## In$_2$GaLaO$_6$ (space group #148)
GGA-PBEsol results
volume per atom: 14.3 Å³ per atom

## C15b Be$_5$Au
r²SCAN results
volume per atom: 9.4 Å³ per atom
experimental value: volume 9.44 Å³/atom (diffraction)

## Gd6SeO12 (space group R-3)
r²SCAN results
volume per atom: 13.8 Å³ per atom

## Ga$_2$InRu$_6$Nb$_3$ (space group #71)
HSE results
volume per atom: 14.9 Å³ per atom

## SnNiF$_6$ (space group #148)
HSE results
volume per atom: 14.0 Å³ per atom
experimental value: volume 13.18 Å³/atom (diffraction)

## Cu$_4$AgIr$_2$ (space group #160)
SevenNet-0 (machine-learned potential) results
volume per atom: 13.7 Å³ per atom

## C$_{20}$H$_{10}$N$_2$ (space group #2), at 4 GPa
r2SCAN+D3(BJ) results
volume per atom: 8.4 Å³ per atom
experimental value: C20H10N2 (P-1) at ambient pressure: volume 10.24 Å³/atom (100 K, diffraction)

## Au$_4$La (space group #139)
r²SCAN results
volume per atom: 21.8 Å³ per atom

## Yb2Mn12P7 (space group P-6)
r²SCAN results
volume per atom: 14.1 Å³ per atom

## C$_{14}$H$_{14}$N$_4$O$_6$ (space group #2)
r2SCAN+D3(BJ) results
volume per atom: 8.7 Å³ per atom
experimental value: volume 9.09 Å³/atom (100 K, diffraction)

## Ga$_2$Na$_2$S$_2$TeSe (space group #6)
PET-MAD-S 1.6 (machine-learned potential) results
volume per atom: 27.6 Å³ per atom

## VCo$_3$Se$_2$S$_2$ (space group #35)
r²SCAN results
volume per atom: 19.6 Å³ per atom

## Hf$_2$CAs (space group #160)
HSE results
volume per atom: 15.8 Å³ per atom

## AlZnPtRu (space group #216)
r²SCAN results
volume per atom: 13.6 Å³ per atom

## SNF (space group #114), at 2 GPa
r2SCAN+D3(BJ) results
volume per atom: 12.9 Å³ per atom

## VPuLiF$_6$ (space group #163)
r2SCAN+U results
volume per atom: 13.5 Å³ per atom

## Mo5RuPtAl (space group Pmm2)
BEEF-vdW results
volume per atom: 15.4 Å³ per atom

## AuPtBa$_2$ (space group #38)
BEEF-vdW results
volume per atom: 33.1 Å³ per atom

## In$_8$Ag$_4$Eu (space group #139)
r²SCAN results
volume per atom: 22.7 Å³ per atom

## Zn$_3$La$_2$Si$_6$ (space group #63)
r²SCAN results
volume per atom: 19.3 Å³ per atom

## Ca3Hf3Sb2P4 (space group P-1)
WC results
volume per atom: 22.3 Å³ per atom

## HgNiYGe$_2$ (space group #119), +2.25% biaxial strain in the (001) plane
MACE-MPA-0 (machine-learned potential) results
volume per atom: 19.8 Å³ per atom

## Y3SiN4F (space group I4/mcm)
r²SCAN results
volume per atom: 12.1 Å³ per atom

## C$_{28}$H$_{22}$Cl$_2$CuN$_6$O$_2$S$_2$ (space group #2)
r2SCAN+rVV10 results
volume per atom: 10.5 Å³ per atom

## Cr$_3$Si$_5$B (space group #63)
r²SCAN results
volume per atom: 11.0 Å³ per atom

## In$_2$Pd$_8$As (space group #71)
r²SCAN results
volume per atom: 16.2 Å³ per atom

## Pb$_5$SeS$_4$ (space group #139)
r2SCAN+rVV10 results
volume per atom: 26.8 Å³ per atom

## Rh$_3$Ba$_8$Se (space group #166)
r2SCAN+rVV10 results
volume per atom: 43.5 Å³ per atom

## TiYSiH (space group #129)
r²SCAN results
volume per atom: 15.8 Å³ per atom

## Tb$_2$NdRb$_3$Se$_6$ (space group #12)
r2SCAN+rVV10 results
volume per atom: 30.9 Å³ per atom

## Nb2TaV3 (space group R-3m)
r2SCAN+D3(BJ)-ATM results
volume per atom: 15.9 Å³ per atom

## SnBa$_4$SiSe$_8$ (space group #6)
r2SCAN+rVV10 results
volume per atom: 31.4 Å³ per atom